{"formula": "Au2InTe3", "sg": "Cc", "xc": "HSE06 hybrid DFT", "calculated E_gap [eV]": 0.00}
{"formula": "MgO", "sg": "P4_2/mnm", "xc": "G0W0+BSE", "binding energy E_b of the lowest-energy direct exciton [eV]": 0.774, "lowest optically allowed excitonic transition energy [eV]": 5.321, "BSE refractive index at 589 nm": 1.674, "experiment": "MgO (Fm-3m): exciton binding energy 89 meV, refractive index 1.7227 (polycrystal, at 1000 nm, 293 K)"}
{"formula": "YNiIn(11-21) surface", "sg": "P-62m", "case": "top layer 2 Ni, then 2 Y and, on the other side, top layer NiIn, then Y", "xc": "r2SCAN meta-GGA", "γ_avg [J m-2]": 1.20, "average tensile surface stress (τ_11 + τ_22)/2 [N/m]": 1.0}
{"formula": "Gd3CCl3", "sg": "I4_132", "xc": "r2SCAN meta-GGA", "average frequency weighted by the Gd partial VDOS [cm-1]": 114, "average frequency weighted by the C partial VDOS [cm-1]": 363, "average frequency weighted by the Cl partial VDOS [cm-1]": 182}
{"formula": "La2Pd6P", "sg": "R-3m", "xc": "r2SCAN meta-GGA", "resistivity × MFP, worst axis [×10⁻¹⁶ Ω m²]": 19.6}
{"formula": "Y2Te3", "sg": "C2/m", "xc": "r2SCAN + spin-orbit coupling", "depth of the split-off band below the valence-band maximum [eV]": 0.93, "valence-band spin-splitting energy [meV]": 0.00, "valence-band spin-splitting coefficient α [eV Å]": 0.00, "conduction band spin-splitting energy [meV]": 0.00, "conduction band spin splitting parameter α_c [eV Å]": 0.00}
{"formula": "MnCr3Pt12", "sg": "Im-3m", "xc": "r2SCAN meta-GGA", "average DOS within approximately ±0.4 eV of the Fermi level [states/eV per atom]": 1.041, "electron spin polarization in an energy window around E_F [%]": 46.53, "modulus of rigidity (Hill average) [GPa]": 91.11, "polycrystalline Young's modulus (Hill) [GPa]": 242.2, "second-order elastic constant C11 [GPa]": 335.9, "second-order elastic constant C12 [GPa]": 186.9}
{"formula": "CsRbPdSe2", "sg": "Imm2", "xc": "r2SCAN+rVV10", "Cs-site V_zz [×10²¹ V/m²]": 8.84, "EFG asymmetry parameter η at the Cs site": 0.44, "absolute value of eQV_zz/h at the cesium nucleus [MHz]": 0.733, "highest-frequency Cs NQR line [MHz]": 0.154, "Rb-site V_zz [×10²¹ V/m²]": 4.42, "EFG asymmetry parameter η at the Rb site": 0.60}
{"formula": "GaAlN2", "sg": "Pmmn", "xc": "WC", "mean atomic volume [A^3/atom]": 8.9}
{"formula": "BaMgHgCl6", "sg": "P312", "xc": "r2SCAN+rVV10", "E_hull [meV atom⁻¹]": 59, "cohesive energy E_c [eV/atom]": 3.38, "density [g/cm3]": 3.74, "formation energy per atom including spin-orbit coupling [eV/atom]": -1.972}
{"formula": "TmCuAs2", "sg": "P4/nmm", "xc": "r2SCAN meta-GGA", "plasma energy ħω_p [eV]": 5.47, "√⟨v_F²⟩ [×10⁵ m/s]": 11.0, "product of resistivity and mean free path [×10⁻¹⁶ Ω m²]": 20.1, "minimum unscreened plasma frequency [eV]": 1.26, "largest principal plasma frequency [eV]": 6.64, "ρλ along the most favorable axis [×10⁻¹⁶ Ω m²]": 13.7}
{"formula": "C22H28CuN2O10", "sg": "P-1", "xc": "r2SCAN+rVV10", "absolute value of eQV_zz/h at the copper nucleus [MHz]": 72.1, "highest-frequency Cu NQR line [MHz]": 37.0}
{"formula": "La2Co3PtAs4", "sg": "P-4m2", "xc": "r2SCAN meta-GGA", "largest magnetic moment from the spin density integrated over an atomic sphere [μ_B]": 1.66}
{"formula": "orthorhombic CaFeO3", "xc": "r2SCAN meta-GGA", "remark": "the magnetic order is undecided", "total magnetic moment per atom [Bohr magnetons per atom]": 0.00}
{"formula": "ZnTa2O6", "sg": "Imm2", "xc": "r2SCAN meta-GGA", "frequency of the strongest IR mode [cm-1]": 548, "maximum IR mode intensity [km/mol]": 2148, "total integrated IR intensity [km/mol]": 15884, "largest ω_LO among the polar modes [cm-1]": 953}
{"formula": "LaPdSi2", "sg": "Cmcm", "xc": "r2SCAN meta-GGA", "ΔH_f [eV/atom]": -0.90}
{"formula": "LaRh2SnP", "sg": "P4/nmm", "xc": "r2SCAN meta-GGA", "mean atomic volume [A^3/atom]": 18.9}
{"formula": "Sr2InRuO6", "sg": "P21/c", "case": "at 600 K", "xc": "r2SCAN meta-GGA", "phonon frequency below which 50% of the heat is carried for a grain size of 100 nm [cm-1]": 67, "phonon frequency below which 90% of the heat is carried for a grain size of 100 nm [cm-1]": 349}
{"formula": "K2IrF6", "sg": "P-3m1", "xc": "r2SCAN meta-GGA", "rms displacement of K along c at 298 K [angstrom]": 0.150, "√⟨u_⊥c²⟩ of K at 298 K [angstrom]": 0.146, "rms displacement of Ir along c at 298 K [angstrom]": 0.116, "√⟨u_⊥c²⟩ of Ir at 298 K [angstrom]": 0.109, "rms displacement of F along c at 298 K [angstrom]": 0.157, "√⟨u_⊥c²⟩ of F at 298 K [angstrom]": 0.160}
{"formula": "CsNaThTe3", "sg": "P2_1/m", "xc": "r2SCAN+rVV10", "⟨q_Bader⟩(Cs) [e]": 0.79, "⟨q_Bader⟩(Na) [e]": 0.80, "⟨q_Bader⟩(Th) [e]": 2.05, "⟨q_Bader⟩(Te) [e]": -1.21}
{"formula": "Si-N-H glass (31 at.% N and 26 at.% H, balance Si, density 2.495 g/cm³)", "xc": "r2SCAN+rVV10", "remark": "a learned potential made the glass", "vibrational specific heat (harmonic, T = 100 K) [J/(g K)]": 0.224, "vibrational specific heat (harmonic, T = 150 K) [J/(g K)]": 0.392, "vibrational specific heat (harmonic, T = 200 K) [J/(g K)]": 0.545, "vibrational specific heat (harmonic, T = 250 K) [J/(g K)]": 0.679, "vibrational specific heat (harmonic, T = 300 K) [J/(g K)]": 0.793, "vibrational specific heat (harmonic, T = 400 K) [J/(g K)]": 0.966}
{"formula": "CsTaF6", "sg": "R-3", "xc": "DD-r2SCANH with spin-orbit coupling", "difference between the lowest direct and fundamental band gaps (E_dir − E_g) in DD-r2SCANH [eV]": 0.10}
{"formula": "K2NaBAs2", "sg": "C2/m", "xc": "r2SCAN+rVV10", "hole effective mass along the b axis [m_0]": 0.65, "m_h at 12° to the (100) plane normal [m_0]": 3.3, "m_h* (12° from c) [m_0]": 9.3}
{"formula": "alpha-Zn3V2O8", "xc": "r2SCAN meta-GGA", "average linear thermal expansion coefficient at room temperature [10⁻⁶/K]": 10.0, "α_L (full QHA, 300 K) [10⁻⁶/K]": 10.8, "Gruneisen constant at room temperature": 1.35, "rate of pressure rise with temperature at constant volume at room temperature [MPa/K]": 3.8, "relative volume increase due to zero-point motion [% of volume]": 0.74, "volume V at room temperature [A^3/atom]": 11.22, "experiment": "linear thermal expansion coefficient 18.1 10⁻⁶/K (298 to 873 K, mean coefficient)"}